DFT results

Ti(10-11) on a MgSiAs2(100) substrate; r2SCAN+rVV10; shortest distance across 2.37 Å; interface dipole 0.341 eV
K5Pr4Si4O16F (space group I-4); r²SCAN; volume 14 Å³/atom
yttrium scandium aluminum nitride (Y2ScAlN4) (space group Pmmm); r²SCAN; lowest optical phonon at the zone centre (negative if imaginary) -311.8 cm⁻¹
cesium zinc rhodium fluoride (CsZnRhF6) (space group Imma); r²SCAN; nearest neighbours (Zn–F) 1.96 Å; nearest neighbours (Rh–F) 1.98 Å; nearest neighbours (Cs–F) 3.12 Å
Sn2AgAu3In2Bi2 (space group P3m1); HSE; computed band gap 0.0 eV
tantalum sulfide (Ta2S3) (space group P-62m); r²SCAN; formation energy -0.9 eV/atom
barium iridium boride (BaIrB) (space group Cmce); r²SCAN; resistivity times mean free path along worst axis 51.1 ×10⁻¹⁶ Ω m²
Ta-Nb-W compound Ta4NbW4 (space group I4/mmm); r²SCAN; mean Bader basin volume (Ta) 16.0 Å³; mean Bader basin volume (Nb) 15.8 Å³; mean Bader basin volume (W) 18.1 Å³
ScMnAsO (space group P4/nmm), (001) in-plane biaxial strain of +0.5%; CHGNet 0.3.0 (machine-learned potential); lowest optical phonon at the zone centre (negative if imaginary) -41.17 cm⁻¹
NaSrP3O9 (space group P-1); r²SCAN; hole mass (at 14° from b) 4.4 m_e; hole mass (at 6° from [101]) 10 m_e; hole mass (at 15° from [10−1]) 15 m_e
VNi3AlGa (space group P4mm); PET-OMat-S (machine-learned potential); shear modulus (Hill average) 62.08 GPa; Young's modulus (Hill average) 166.1 GPa; Poisson's ratio (Hill average) 0.338; longitudinal speed of sound in a polycrystal 5.852 km/s; transverse speed of sound in a polycrystal 2.896 km/s; elastic Debye temperature 421.5 K
Cd2SO (space group Pmc21); vdW-DF3-opt2 (remark: doubtful: the gap is so narrow that the bands may be crossed or inverted); computed band gap 0.1 eV
chalcopyrite silver indium telluride; rVV10; computed band gap 0.0 eV; vs measured: band gap 1.0 eV (approximate)
Sr-Ca-Pd compound Sr2Ca2Pd15 (space group R-3m); r²SCAN; resistivity times mean free path along worst axis 19.3 ×10⁻¹⁶ Ω m²
iron tantalum sulfide (FeTa2S6) (space group C2/m); r2SCAN+rVV10; states at the Fermi level 0.14 per eV per atom
PtSeBr2 (space group P-1); r2SCAN+rVV10; mean Bader basin volume (Pt) 20.6 Å³; mean Bader basin volume (Se) 20.5 Å³; mean Bader basin volume (Br) 30.6 Å³
AgIn3Sn2Se8 (space group R3m); r2SCAN+rVV10; plasma frequency 2.14 eV; rms Fermi velocity 5.07 ×10⁵ m/s; resistivity times mean free path 56.0 ×10⁻¹⁶ Ω m²; lowest plasma frequency 1.76 eV; highest plasma frequency 2.31 eV; resistivity times mean free path along best axis 48.1 ×10⁻¹⁶ Ω m²
LaCuO2 (space group P63/mmc), at 600 K; r²SCAN; lattice thermal conductivity within one 100 nm grain (a) 3.4 W/(m K); lattice thermal conductivity within one 100 nm grain (b) 3.4 W/(m K); lattice thermal conductivity within one 100 nm grain (c) 3.9 W/(m K)
BaFeSi4O10 (space group P4/ncc); r2SCAN+D3 (remark: D3 may have made this false); elastic constant C33 96.5 GPa; elastic constant C44 20.1 GPa; elastic constant C66 46.3 GPa
CoSb2-type iridium pernitride; HSE06 with spin–orbit coupling; undoped conductivity over relaxation time (600 K) 0.00033 ×10¹⁸ per Ω m s; undoped conductivity over relaxation time (900 K) 0.023 ×10¹⁸ per Ω m s
MgAlO(BO3) (space group Ccc2); r²SCAN; bulk modulus 99 GPa
YNi4B (space group P6/mmm), +1% biaxial strain in the (0001) plane; BLYP; computed band gap 0.0 eV; vs measured: unstrained YNi4B (P6/mmm): band gap 0 eV (a metal, no gap)
Ce2Ir3Be (space group R-3m); r²SCAN; interband ε2 (0.5 eV) 61; interband ε2 (0.75 eV) 47; interband ε2 (1 eV) 51; interband ε2 (1.25 eV) 45; interband ε2 (1.5 eV) 42; interband ε2 (2 eV) 31
Hg4SSe2Te (space group R3m); PET-MAD-S 1.6 (machine-learned potential); shear modulus (Hill average) 12.98 GPa; Young's modulus (Hill average) 35.50 GPa; elastic constant C11 66.68 GPa; elastic constant C12 35.01 GPa; elastic constant C13 30.43 GPa; elastic constant C33 75.69 GPa
sodium thallium nickel chloride (NaTlNiCl6) (space group P-31c); r2SCAN+U+rVV10; site moments (Ni) 1.69 μB; site moments (Cl) 0.04 μB
cadmium cyanamide (space group R-3m), (0001) in-plane biaxial strain of -1.6%; DFT-LDA; computed band gap 2.1 eV
K2NbCl6 (space group P4/mnc); r2SCAN+rVV10; gap slope with pressure -28.3 meV/GPa; computed gap slope with log volume 0.53 eV; computed least direct gap slope with log volume 0.53 eV; log moment slope with log volume 0.02; hydrostatic bulk modulus 18.7 GPa
beta-NaFeO2-type zinc germanium nitride, V_Zn; r2SCAN with HSE06 band edges; transition level above valence band (-1/-2) 1.45 eV; transition level below conduction band (-1/-2) 1.80 eV
Nd4InTe3 (space group I4/mmm); r²SCAN; volume 32 Å³/atom
Y2Ru2B2C (space group C2/m); r²SCAN; unscreened plasma energy of free electrons 3.38 eV; least unscreened plasma energy over polarisations 1.77 eV; lowest plasmon 16.84 eV; sunlight absorbed by an opaque piece 52 %; daylight through a 10 nm film 27 %; width of hyperbolic range 0.00 eV
lead germanide (PbGe7) (space group P3m1); GGA-PBEsol (remark: without LO-TO splitting); highest zone-center phonon frequency 267 cm-1
lead gallium tantalum oxide (PbGaTaO5) (space group C2/c); r²SCAN; nearest neighbours (Ga–O) 1.84 Å; nearest neighbours (Ta–O) 1.96 Å; nearest neighbours (Pb–O) 2.47 Å